Formula	Symmetry	System	measured	Theory	Calculated largest energy gap near the Fermi level [eV]	Calculated gap between the highest occupied and lowest unoccupied levels [eV]	Total spin magnetic moment of the cell [Bohr magnetons]	Largest atomic spin magnetic moment [Bohr magnetons]
Bi1 O6 V1 Zn2	P-1	phosphorus substitutional on oxygen (P<sub>O</sub>) (site 1 of 6), 1 in 24	undoped Bi1 O6 V1 Zn2 (P-1): band gap = 2.4 eV (powder, diffuse reflectance)	hybrid DFT (HSE06)	1.403	1.403	1	0.408